Formation energy: theory against experiment

NaCl-type YbSe: calculated: r2SCAN -2.258 eV/atom; LDA -2.042 eV/atom; PBE0 -2.184 eV/atom; PBEsol -1.991 eV/atom; PBE -1.928 eV/atom | experiment: -443.9 kJ/mol, or -2.3 eV/atom (formation enthalpy, 298 K, mean of second and third law, EuSe thermal functions used, Knudsen weight loss); -443.9 kJ/mol, or -2.3004 eV/atom (formation enthalpy, 298 K)
ErPt3 (Pm-3m): calculated: r2SCAN -1.155 eV/atom; HSE06+D3 -1.23 eV/atom; r2SCAN+D3 -1.158 eV/atom; PBEsol -1.069 eV/atom; optB88-vdW -1.113 eV/atom | experiment: -370 kJ/mol, or -0.97 eV per atom (formation enthalpy, by direct synthesis calorimetry)
monoclinic GeP: calculated: BEEF-vdW, with its ensemble's spread -0.017 eV/atom; SCAN -0.011 eV/atom; LAK -0.02 eV/atom; PBE -0.02 eV/atom; PBEsol -0.018 eV/atom | experiment: -21 kJ/mol, or -0.109 eV/atom (formation enthalpy, 298.15 K); -21 kJ/mol, or -0.11 eV/atom (formation enthalpy, 298.15 K); -24.3 kJ/mol, or -0.126 eV per atom (formation enthalpy, relative to white phosphorus, at 298 K, from the dissociation pressure)
NiAs-type VS (P63/mmc): calculated: r2SCAN -1.028 eV/atom; HSE06 -0.982 eV/atom; PBEsol -1.06 eV/atom; LDA -1.17 eV/atom; PBE -0.895 eV/atom | experiment: -188 kJ/mol, or -0.974 eV/atom (formation enthalpy, B8, 298 K)